ScIn₃S₆ (R3̄, No. 148) by M06 => theoretical bandgap 2.55 eV
Sr₂PtGa₄Ge₃ (P4̄m2, No. 115) by DFT (r2SCAN) => theoretical bandgap 0.00 eV
PdAu₂Zn (P4/mmm, No. 123) by hybrid DFT (HSE06) => theoretical bandgap 0.00 eV
CsKSn₂Sb₂ (P3m1, No. 156) by hybrid DFT (HSE06) => theoretical bandgap 0.66 eV
Cu4ZrS4 (I-42m), +0.8% biaxial strain in the (110) plane by hybrid DFT (HSE06) => theoretical bandgap 2.86 eV
RbCuCrF₆ (C2, No. 5) by r²SCAN+U => theoretical bandgap 2.22 eV
BaPtIn4 (Cmcm) by DFT (r2SCAN) => theoretical bandgap 0.00 eV
cubic PbHfO₃ by DFT (r2SCAN) => theoretical bandgap 2.94 eV [measured: PbHfO3 (perovskite, Pbam): band gap 3.4 eV (optical measurement)]